DFT results

RhPtGa [Pnma]; r2SCAN; volume 14.3 Å3/atom
Li₂AlZn [F4̄3m], superlattice with 1/1 periodicity; PBE+D4; volume 14.5 Å3/atom
BAlP₂ [R3m]; PBE+D3(BJ); volume 15.7 Å3/atom
Na₃LaI₃Br₃ [R3]; r2SCAN+rVV10; volume 35.4 Å3/atom
RbMgScF6 [F-43m]; r2SCAN; volume 14.7 Å3/atom
MgAl₂Se₄ [P3m1]; r2SCAN; volume 23.5 Å3/atom
δ-TiH₂; PBE; volume 7.2 Å3/atom; vs experiment: volume 7.42 Å³/atom (diffraction)
wurtzite MnO; r2SCAN; volume 12.8 Å3/atom; vs experiment: volume 13.26 Å³/atom (diffraction)
HfPtSi [F4̄3m], (001)-plane biaxial strain: +2.4%; vdW-DF-C09; volume 18.9 Å3/atom; vs experiment: unstrained HfPtSi (Pnma): volume 15.91 Å³/atom (diffraction)
alpha-Ca, (001)-plane biaxial strain: -1.5%; PBE+D3(BJ); volume 39.7 Å3/atom; vs experiment: unstrained Ca (Fm-3m): volume 43.63 Å³/atom (299 K, diffraction)
TiCoCuAl [P4mm]; PBEsol; volume 12.6 Å3/atom
cubic ScN, (001)-plane biaxial strain: -2.4%; CHGNet 0.3.0 (machine-learned potential); volume 11.2 Å3/atom; vs experiment: unstrained ScN (Fm-3m): volume 10.94 Å³/atom (diffraction)
CaO, (001)-plane biaxial strain: +2.4%; PBE; volume 14.7 Å3/atom; vs experiment: unstrained CaO (Fm-3m): volume 13.97 Å³/atom (293 K, diffraction)
MoTc3AlB4 [Pmm2]; HSE06; volume 10.2 Å3/atom
Ti3Pd [Pm-3n]; r2SCAN; volume 16.1 Å3/atom
Co₃Al₂Si₂ [Cmmm]; r2SCAN; volume 11.8 Å3/atom
SrZnSb2 [I4/mmm]; r2SCAN; volume 28.0 Å3/atom; vs experiment: SrZnSb2 (Pnma): volume 28.08 Å³/atom (diffraction)
Mn₂Fe₂Cu [P4/nmm]; r2SCAN; volume 12.7 Å3/atom
HgNi(CN)₂ [C2]; r2SCAN+rVV10; volume 14.2 Å3/atom
Co2AlSi2 [P-3m1]; LDA; volume 11.7 Å3/atom
In [I4/mmm], under uniaxial strain of +3% in the [100] direction; PBEsol; volume 25.7 Å3/atom; vs experiment: unstrained In (I4/mmm): volume 26.14 Å³/atom (diffraction)
Ba₂CaCuFe₂F₁₄ [C2/c]; r2SCAN+U; volume 13.7 Å3/atom; vs experiment: volume 13.65 Å³/atom (diffraction)
HfNiBe₄ [P6̄m2]; r2SCAN; volume 10.7 Å3/atom
Na₂TeO₄ [Pbam]; PBEsol; volume 12.6 Å3/atom; vs experiment: Na2TeO4 (Pbcn): volume 13.22 Å³/atom (diffraction)
CaZr(BO3)2 [R-3]; r2SCAN; volume 11.3 Å3/atom
wurtzite CdS [P6₃mc]; optB86b-vdW; volume 25.3 Å3/atom; vs experiment: volume 25.12 Å³/atom (diffraction)
AgF₂ [C2/c]; r2SCAN; volume 15.4 Å3/atom; vs experiment: AgF2 (Pbca): volume 13.80 Å³/atom (diffraction)
zinc-blende BAs, (110)-plane biaxial strain: -1.2%; MACE-MPA-0 (machine-learned potential); volume 13.7 Å3/atom; vs experiment: unstrained BAs (F-43m): volume 13.63 Å³/atom (diffraction)
CaF2-type NiSi₂; PBE; volume 13.5 Å3/atom; vs experiment: volume 13.17 Å³/atom (diffraction)
B2 LuIr; PBE; volume 19.0 Å3/atom; vs experiment: volume 18.46 Å³/atom (diffraction)
Na₂ReNCl₄ [P4mm]; rev-vdW-DF2; volume 22.6 Å3/atom
ordered PbTe₀.₅S₀.₅ [P4/mmm]; PBEsol; volume 29.7 Å3/atom